Computed values

r²SCAN gives orthorhombic yttrium oxyfluoride (YOF) (space group #62) an average atomic volume at room temperature of 13.88 A^3/atom, a density at room temperature of 4.94 g/cm^3, a static-lattice bulk modulus of 130 GPa and a bulk modulus (0 K) of 127 GPa. Experiment gives YOF (R-3m) a volume of 13.10 Å³/atom (diffraction). Experiment gives YOF (rhombohedral, R-3m) a density of 5.23 g/cm³ (powder, X-ray density, X-ray diffraction).